{"formula": "LiSbTeO6", "sg": "R3", "xc": "r²SCAN", "atomic volume [Å³ per atom]": 11.0}
{"formula": "RuCo3Ni", "sg": "Imm2", "xc": "MACE-MPA-0 (machine-learned potential)", "bulk modulus [GPa]": 214}
{"formula": "Ag3BO3", "sg": "R-3c", "case": "point defect v_B", "xc": "HSE", "remark": "further charges may be stable", "transition level ε(0/1−) measured from the VBM [eV]": 1.37, "transition level ε(0/1−) measured down from the CBM [eV]": 0.85}
{"formula": "ordered Mg0.25Zn0.75Rh", "sg": "R-3m", "xc": "r²SCAN", "modulus of elasticity in shear [GPa]": 77.7, "modulus of elasticity [GPa]": 203, "lateral contraction ratio ν": 0.31, "volumetric mass density [g/cm³]": 9.64, "bulk modulus [GPa]": 175, "A_U": 0.57}
{"formula": "NaCoF4", "sg": "P21/c", "xc": "r2SCAN+U", "effective mass m_n* for electrons 2° away from the a axis [m₀]": 46}
{"formula": "Nb5Ni", "sg": "Cmmm", "case": "at 20 GPa", "xc": "vdW-DF3-opt1", "atomic volume [Å³ per atom]": 15.0, "measured": "Nb5Ni (Fd-3m) at ambient pressure: volume = 16.44 Å³/atom (diffraction)"}
{"formula": "Rb3Tl2I5", "sg": "C2/m", "case": "interstitial Tl, in the growth that favours it most", "xc": "r2SCAN+rVV10 with HSE06 band edges", "formation energy ΔE_f with the Fermi level at the center of the bandgap [eV]": 0.98}
{"formula": "SrPdCuSb2", "sg": "I-4m2", "xc": "r²SCAN", "abs(C_Q) for Cu [MHz]": 2.79, "highest pure quadrupole resonance frequency of copper [MHz]": 1.40, "V_zz(Sb) [×10²¹ V/m²]": 22.5, "electric field gradient asymmetry η at the antimony nucleus": 0.01, "abs(C_Q) for Sb [MHz]": 295, "highest pure quadrupole resonance frequency of antimony [MHz]": 88.5}
{"formula": "BaAgP", "sg": "P-6m2", "xc": "r2SCAN+rVV10", "V_zz(Ba) [×10²¹ V/m²]": -6.84, "electric field gradient asymmetry η at the barium nucleus": 0.00, "abs(C_Q) for Ba [MHz]": 39.0, "highest pure quadrupole resonance frequency of barium [MHz]": 19.5, "V_zz(Ag) [×10²¹ V/m²]": 25.1, "electric field gradient asymmetry η at the silver nucleus": 0.00}
{"formula": "Cs2KScAs2", "sg": "Ibam", "xc": "r2SCAN+rVV10", "electron band mass [m₀]": 0.53}
{"formula": "K2CeReO6", "sg": "P4mm", "xc": "r2SCAN+U", "E_f [eV per atom]": -2.50}
{"formula": "Yb4Ni2C5", "sg": "Pmm2", "xc": "r²SCAN", "carbon 2p occupation number per atom": 3.2, "centroid of the occupied C 2p PDOS (E_F = 0) [eV]": -4.08}